[r²SCAN] Ba3Y2Cu2PtO10(100) surface [C2/m], top layer YO2, then O, from the bulk band edges: surface ionization potential = 3.5 eV
[HSE06] BaBi6O4(PO4)4(001) surface [P-1], top layer Bi, then O, from the bulk band edges: surface ionization potential = 6.7 eV
[r2SCAN+rVV10] C4H14CdCl4N2(001) surface [P2_1/c], top layer H (out of HCl), then Cl (out of HCl) and H, from the bulk band edges: surface ionization potential = 7.1 eV
[r²SCAN] silver bismuth disulfide(01-12) surface [R-3m], top layer half a layer of S, then AgBi, from the bulk band edges: surface ionization potential = 5.3 eV
[r2SCAN+U] CaLaFeSbO6(100) surface [P1], top layer 2 O, then O, from the bulk band edges: surface ionization potential = 4.6 eV
[r²SCAN] Ba2CaV2O8(01-12) surface [R-3m], top layer O, then Ba, from the bulk band edges: surface ionization potential = 6.7 eV
[HSE06] AgCuHgGeS4 [I-4], (103) surface, ending in Ag over S, from the bulk band edges: surface ionization potential = 6.0 eV
[r2SCAN+rVV10] cubic rubidium sulphide(331) surface, top layer Rb, then S, from the bulk band edges: surface ionization potential = 3.5 eV
[HSE06] BZO(001) surface [Imma], top layer half a layer of O, then BaZrO, from the bulk band edges: surface ionization potential = 7.0 eV
[HSE06] calcium nitride fluoride(210) surface [Fd-3m], top layer Ca, then Ca2N2F2, from the bulk band edges: surface ionization potential = 3.3 eV
[r²SCAN] CdZnS2(010) surface [Pmc2_1], top layer S, then Zn, from the bulk band edges: surface ionization potential = 6.4 eV
[rVV10] Cu2HfSe3 [P2_1/m], 2D form, 1L: surface ionization potential = 4.9 eV
[r²SCAN] La2MgO4(111) surface [Cmce], top layer O, then La, La, O and O, from the bulk band edges: surface ionization potential = 4.3 eV
[HISS+SOC] CaSb2F12 [P-1], 2D form, 1L: surface ionization potential = 13.5 eV
[HSE06] SrZn2F6(10-11) surface [P-31m], top layer F, then F and Zn, from the bulk band edges: surface ionization potential = 9.5 eV
[HSE06] Ge4SeS3(103) surface [Pm], top layer Ge, then 2 S, from the bulk band edges: surface ionization potential = 4.9 eV
[r²SCAN] hexagonal beta-copper thiocyanate(11-20) surface: surface ionization potential = 5.1 eV; vs experiment: CuSCN (beta-CuSCN, P63mc): surface ionisation energy 5.72 eV (film, synchrotron photoelectron spectroscopy)
[r2SCAN+rVV10] YNiF5 [C2/c], (100) surface, 8.1 Å film (remark: not the ground state): surface ionization potential = 7.5 eV
[r2SCAN+rVV10] NaCuS2(001) surface [P2_1/c]: surface ionization potential = 3.0 eV
[r²SCAN] AgMn(PO4)2 [C2/m], (001) surface, ending in half a plane of Ag over O, from the bulk band edges: surface ionization potential = 6.5 eV
[r²SCAN] LaB3O6 [C2/c], (010) surface, ending in 2 B over 2 O, from the bulk band edges: surface ionization potential = 7.4 eV
[r²SCAN] K4Zr5O12 [P-3m1], (10-11) surface: surface ionization potential = 4.3 eV
[HSE06] barium pyroborate(001) surface [P2_1/c], top layer half a layer of O, then BO, B, BaO2, Ba, O, O, Ba, BaO2, B, BO, 2 O and BO, from the bulk band edges: surface ionization potential = 6.0 eV
[HSE06] MgNb3O8 [Cm], (40-1) surface, ending in 1.5 O (out of 2 O) over Nb, from the bulk band edges: surface ionization potential = 4.3 eV